Calculated properties

crystal & symmetry & system & functional & remark & volume [Å^3/atom] & lab value \\
\hline
Ge2 Tc5 W2 & P3m1, #156 & - & PBEsol & - & 14.3 & - \\
Se1 Y1 & P6_3/mmc, #194 & - & r2SCAN & - & 24.1 & Se1 Y1 (Fm-3m): volume 23.76 Å³/atom (diffraction) \\
Fe2 Sn1 V1 & Fm-3m, #225 & - & AM05 & - & 12.9 & volume 13.23 Å³/atom (diffraction) \\
SrLaCuS3 & Cmcm & +1.6% uniaxial strain along [010] & PET-OMAD-S (machine-learned potential) & - & 23.1 & - \\
Al1 C2 Hf4 & Cmcm, #63 & - & r²SCAN+rVV10 & - & 15.8 & - \\
B4 O7 Zn1 & Cmcm, #63 & - & r2SCAN & - & 7.5 & - \\
Hf1 O9 Sr3 Ti2 & P-3m1, #164 & - & r2SCAN & - & 12.6 & - \\
Li4OsO5 & I4/m & - & r2SCAN & - & 8.6 & - \\
C11H15LaO10 & P-1, #2 & - & r²SCAN+rVV10 & - & 9.5 & - \\
Ca1 Co1 Fe1 Si2 & I-4m2, #119 & - & r2SCAN & - & 15.2 & - \\
PdAuAgIn & I-4m2 & -1.2% biaxial strain in the (100) plane & PBEsol & - & 16.8 & - \\
Cu3 P1 Se4 & Pmn2_1, #31 & - & r²SCAN+rVV10 & - & 20.1 & volume 20.39 Å³/atom (diffraction) \\
ordered ZnSe0.25S0.25Te0.5 & C2, #5 & - & r2SCAN & - & 24.6 & - \\
Ga2AlN3 & I-4m2 & -1.5% biaxial strain in the (110) plane & LDA & - & 10.9 & - \\
MoGa2 & P6222 & +1.5% biaxial strain in the (0001) plane & PET-OMat-S (machine-learned potential) & - & 18.5 & - \\
Bi4MnS7 & C2/m & - & r2SCAN & - & 24.8 & volume 24.44 Å³/atom (293 K, diffraction) \\
Ag3 Al4 Mg2 Pd1 & P1, #1 & - & PBEsol & - & 16.8 & - \\
Mo2 S2 Se2 Te2 W1 & P3m1, #156 & P3m1 site ordering, fraction of unlike pairs = 8% & rVV10 & - & 22.5 & - \\
K6 Mg1 Si8 & P2_12_12_1, #19 & - & r2SCAN & - & 32.4 & - \\
C1 Hf2 In1 Zr1 & P4/mmm, #123 & - & r2SCAN & - & 18.5 & - \\
C20H20MnN6O10 & P-1, #2 & - & r²SCAN+rVV10 & - & 9.4 & - \\
ordered inverse spinel Mn2TiO4 & - & - & r²SCANh & - & 11.5 & volume 11.64 Å³/atom (diffraction) \\
P2 Si3 Zn1 & C2, #5 & - & LAK & - & 19.8 & - \\
ordered AlP0.5Sb0.5 & R3m, #160 & - & MS-B86bl & - & 25.2 & - \\
CuMgF6 & P-1 & - & r²SCAN+rVV10 & - & 10.9 & - \\
Ni1 Ru1 Y2 & P4/mmm, #123 & - & r2SCAN & - & 19.4 & - \\
K4EuP2S8 & Ibam & - & r²SCAN+rVV10 & - & 25.3 & volume 26.17 Å³/atom (168 K, diffraction) \\
Co1 Ga2 Ta1 & F222, #22 & - & r2SCAN & - & 14.2 & - \\
RbVBr3 & P63/mmc & - & HSE03 & not the ground state & 32.1 & volume 29.85 Å³/atom (diffraction) \\
Cu1 La1 Sb1 & P-6m2, #187 & - & r2SCAN & - & 24.9 & - \\
Rb2CaPbF6 & Fm-3m & - & r2SCAN & - & 19.8 & - \\
Al2 B3 P4 Sb1 & R3m, #160 & - & r²SCANh & - & 16.3 & - \\